Simulation summary

Na2MgAlF7 in Imma
functional: r2SCAN
bandgap pressure coefficient αP: 84.6 meV/GPa
theoretical dE_g/d ln V: -6.03 eV
theoretical derivative of the smallest direct gap with respect to ln V: -6.68 eV
incompressibility K: 71.2 GPa

C12H10N2PtS2 in C2/c
functional: r²SCAN+rVV10
mean Bader effective charge QB of N: -1.26 e
mean Bader effective charge QB of H: 0.08 e
mean Bader effective charge QB of Pt: 0.51 e
mean Bader effective charge QB of C: 0.13 e
mean Bader effective charge QB of S: -0.18 e

Pd2PtSn4 in R-3m
functional: r2SCAN
imaginary dielectric function ε2 (interband only) at 3 eV: 13
imaginary dielectric function ε2 (interband only) at 5 eV: 6.7

α-MnMoO4, (001) face, O termination above Mo, from the bulk band edges
functional: r²SCAN+U
surface IP: 7.0 eV

BaFeSn3 in I4mm
functional: r2SCAN
D(EF) with spin-orbit interaction: 0.33 per eV per atom

Ga2GeO5 in Cmcm, missing Ge atom
functional: r²SCAN with HSE06 band edges
(2-/-) defect level above the top of the valence band: 2.78 eV
(2-/-) defect level below the bottom of the conduction band: 1.77 eV
(4-/3-) defect level above the top of the valence band: 3.60 eV
(4-/3-) defect level below the bottom of the conduction band: 0.95 eV

HgBr2 in Cmc21
functional: r²SCAN+D3(BJ)
b lattice parameter: 6.875 angstrom
lattice constant c: 12.52 angstrom
crystallographic density Dx: 6.190 g/cc
lab value: a = 4.628, b = 6.802, c = 12.476 Å (diffraction, on the paper's own axes), density = 6.109 g/cm³ (rhombic, 298 K)

Ag2Te in P212121
functional: r2SCAN
NN Ag–Te separation: 2.84 angstrom